DFT results

Ba2BiO6Ta (space group R-3, No. 148) by HSE06 → calculated widest gap near the Fermi level 3.618 eV, calculated gap between filled and empty levels 3.618 eV; vs experiment: Ba2BiO6Ta (R-3): band gap = 3.2 eV (film, 40 nm, optical absorption)